Computed values

* rhombohedral strontium aluminum antimonide SrAl$_2$Sb$_2$ [R$\bar{3}$m, rhombohedral]: r2SCAN+rVV10 mean phonon frequency 166 cm-1, Debye temperature of the mean phonon frequency 318 K, widest phonon gap 120 cm-1, zero point energy 30.8 meV/atom, isochoric specific heat at 298 K 0.302 J/(g K)
* zircon-type yttrium orthoarsenate, temperature: 300: Boltzmann equation in PET-MAD, on a structure that the potential relaxed and DFT didn't mean lattice thermal conductivity at 300 K by the Boltzmann equation in a learned potential 13.82 W/(m K), lattice thermal conductivity in its best direction at 300 K by the Boltzmann equation in a learned potential 20.03 W/(m K), lattice thermal conductivity in its worst direction at 300 K by the Boltzmann equation in a learned potential 10.71 W/(m K), ratio of the best direction's lattice thermal conductivity to the worst's at 300 K by the Boltzmann equation in a learned potential 1.87, mean lattice thermal conductivity with one isotope of each element at 300 K by the Boltzmann equation in a learned potential 13.84 W/(m K), mean width of the phonons, as a share of their frequency, at 300 K by the Boltzmann equation in a learned potential 1.16 %
* Li6Si2O7 [P-421m]: r²SCAN hole mass (in the ab plane) 14 m_e, hole mass (along c) 5.3 m_e
* trigonal Pb$_2$SeTe [P3m1, trigonal]: AFQMC cohesive energy 3.146 eV/atom
* (001)-oriented monoclinic lanthanum iridium oxide La$_6$Ir$_2$O surface [P2$_1$/c, monoclinic], top layer a half layer of O, then 2 La: r²SCAN outer atoms move out from slab middle (O) -0.46 Å
* orthorhombic Sr-In-Pb compound Sr$_3$In$_4$Pb [Cmcm, orthorhombic]: r2SCAN+rVV10 elongation of the equilibrium shape 1.16, flatness of the equilibrium shape 1.05, share of the equilibrium shape on its main form of face 26 %, mean surface energy of the equilibrium shape 0.72 J/m², formation energy of a 5 nm particle -0.457 eV per atom, sphericity of the equilibrium shape 0.94
* tetragonal barium bismuth antimonide BaBi$_2$Sb [P4/mmm, tetragonal]: r2SCAN+rVV10 reflectance (450 nm) 65 %, reflectance (550 nm) 73 %, reflectance (633 nm) 77 %, reflectance (650 nm) 78 %
* tetragonal sodium indium lead oxide NaInPbO$_4$ [I$\bar{4}$, tetragonal]: PBEsol calculated band gap 1.15 eV
* cubic Hf-Ni-Al compound HfNi$_4$Al [F$\bar{4}$3m, cubic]: r²SCAN reflectance (450 nm) 53 %, reflectance (550 nm) 53 %, reflectance (633 nm) 54 %, reflectance (650 nm) 55 %
* trigonal lithium holmium antimonide Li$_3$HoSb$_2$ [P$\bar{3}$m1, trigonal], holmium self-interstitial: r2SCAN with HSE06 band edges (remark: 4f levels left out) transition level above valence band (+3/+2) 0.08 eV, transition level below conduction band (+3/+2) 0.06 eV, transition level above valence band (+2/+1) 0.11 eV, transition level below conduction band (+2/+1) 0.03 eV, transition level above valence band (+1/0) 0.13 eV, transition level below conduction band (+1/0) 0.01 eV
* monoclinic copper hafnium telluride Cu$_2$HfTe$_3$ [C2/m, monoclinic], neutral copper vacancy, site 4i at 0.29 0 0.58, Cu-rich: r²SCAN unrelaxed formation energy 0.02 eV
* tetragonal Sr-In-Ga-Al compound Sr$_2$In$_3$Ga$_4$Al [P$\bar{4}$m2, tetragonal]: r²SCAN resistivity times mean free path along worst axis 87.7 ×10⁻¹⁶ Ω m²
* trigonal indium niobium telluride InNbTe$_3$ [P3, trigonal]: r2SCAN+rVV10 density 6.25 g/cm³, energy above competing phases 91 meV/atom, cohesive energy 3.80 eV/atom, states at Fermi level 0.34 per eV per atom
* tetragonal La-Pd-Ga compound LaPd$_3$Ga$_4$ [P4/mmm, tetragonal]: r²SCAN unscreened plasma energy of free electrons 5.73 eV, least unscreened plasma energy over polarisations 3.92 eV, lowest plasmon 13.22 eV, plasmonic quality −ε1/ε2 at 633 nm 0.91, sunlight absorbed by an opaque piece 31 %, daylight through a 10 nm film 33 %
* Zn$_{0.625}$Cd$_{0.375}$S$_{0.5625}$Se$_{0.4375}$/Al$_{0.3125}$Ga$_{0.6875}$As$_{0.6875}$P$_{0.3125}$, strained to GaAs (110): HSE06 + spin-orbit coupling hole barrier from the first layer into the second -0.922 eV, calculated first layer's gap 2.27 eV, calculated second layer's gap 1.92 eV
* monoclinic Al$_4$(P$_2$S$_6$)$_3$ [C2, monoclinic]: r2SCAN+rVV10 and r2SCAN elastic constant (C44) 7.2 GPa, elastic constant (C55) 8.3 GPa, elastic constant (C66) 47.2 GPa, elastic constant (C15) 1.6 GPa, elastic constant (C25) -1.9 GPa, elastic constant (C35) 0.1 GPa
* monoclinic lead selenide Pb$_4$Se$_3$ [C2/m, monoclinic]: r²SCAN calculated band gap 0.00 eV
* CsLiSO3·2H2O [Cm], (001) surface: r2SCAN+rVV10 (remark: may be polar) surface energy 0.52 J/m²
* monoclinic Sn$_2$Ge$_2$S$_6$SeTe [Cm, monoclinic]: LDA (remark: doubtful: it includes the strain energy of another functional's geometry) energy of mixing from Sn4S6SeTe and Ge4S6SeTe in the R3m structure 10.55 meV/atom
* orthorhombic zinc metatitanate [Cmc2$_1$, orthorhombic]: r²SCAN band edge's slope at 300 K (conduction edge at a fixed lattice) -0.38 meV/K, band edge's zero point shift (conduction edge at a fixed lattice) -343 meV, band edge's shift at 300 K (conduction edge at a fixed lattice) -399 meV
* tetragonal barium copper tin germanide BaCu$_2$SnGe [I4mm, tetragonal], +2.4% biaxial strain in the (001) plane: r²SCAN density of states within about 0.2 eV of the Fermi level 0.410 states/eV per atom, energy relative to the unstrained cell 8.759 meV/atom, mean in-plane stress, positive in tension 2.559 GPa
* tetragonal Hf-V-Ga compound HfV$_2$Ga$_4$ [I4/mmm, tetragonal]: HSE03+SOC calculated band gap 0.00 eV; vs lab value: band gap = 0 eV (a metal, no gap)
* CdI2-type silicon(IV) sulfide: Boltzmann equation in r2SCAN+rVV10 share of the lattice thermal conductivity that is tunnelling between modes at 300 K by the Boltzmann equation in r2SCAN 0.57 %, ratio of the best direction's lattice thermal conductivity to the worst's at 300 K by the Boltzmann equation in r2SCAN 12.25, lattice thermal conductivity in its worst direction at 300 K by the Boltzmann equation in r2SCAN 2.90 W/(m K), mean width of the phonons, as a share of their frequency, at 300 K by the Boltzmann equation in r2SCAN 1.03 %, mean lattice thermal conductivity in r2SCAN with dispersion forces at 300 K 24.65 W/(m K)
* monoclinic barium scandium vanadium oxide Ba$_2$ScV$_3$O$_{11}$ [P2$_1$/c, monoclinic]: r²SCAN mean Bader charge (Ba) 1.68 e, mean Bader charge (Sc) 2.15 e, mean Bader charge (V) 2.24 e, mean Bader charge (O) -1.11 e
* cubic Rb$_3$SbO$_3$ [P2$_1$3, cubic]: r2SCAN+rVV10 formation energy -1.68 eV per atom
* Tl3ZnMn2F9 [P-3m1]: r2SCAN+U energy above hull 0.0 meV/atom, density 7.16 g/cm³, formation energy with spin-orbit coupling -2.469 eV/atom
* rhombohedral strontium cadmium iridium oxide Sr$_3$CdIrO$_6$ [R$\bar{3}$c, rhombohedral]: r²SCAN magnetic moment 0.09 μB per atom
* hexagonal pentastrontium chloride tris(phosphate) [P6$_3$/m, hexagonal]: r²SCAN mean on site force constant (Sr) 114 N/m, mean on site force constant (P) 1014 N/m, mean on site force constant (O) 316 N/m, mean on site force constant (Cl) 63 N/m
* monoclinic Cu$_2$HgI$_3$Br [Cm, monoclinic]: r2SCAN+rVV10 shifted to the HSE06 gap calculated onset above band gap 0.03 eV, onset of direct absorption at 10 per μm 2.47 eV, direct absorption at 589 nm 5.8 per μm, efficiency of an ideal solar cell 0.5 μm thick by direct absorption 27.8 %
* (110)-oriented orthorhombic cadmium zinc oxide CdZn$_3$O$_4$ surface [Pmn2$_1$, orthorhombic], top layer CdO, then ZnO: r²SCAN surface energy 1.08 J/m²
* monoclinic rubidium beryllium indium fluoride RbBeInF$_6$ [P2$_1$/m, monoclinic]: r²SCAN field gradient Vzz (Rb) 1.78 ×10²¹ V/m², field gradient's asymmetry (Rb) 0.50, quadrupole coupling size (Rb) 5.74 MHz, highest NQR line (Rb) 2.98 MHz, field gradient Vzz (Be) 0.133 ×10²¹ V/m², field gradient's asymmetry (Be) 0.72
* AuF [Pnma]: r2SCAN+rVV10 vibrational free energy (50 K) 37 meV/atom, vibrational free energy (100 K) 33 meV/atom, vibrational free energy (200 K) 14 meV/atom, vibrational free energy (298 K) -15 meV/atom, vibrational free energy (600 K) -144 meV/atom, vibrational free energy (1000 K) -375 meV/atom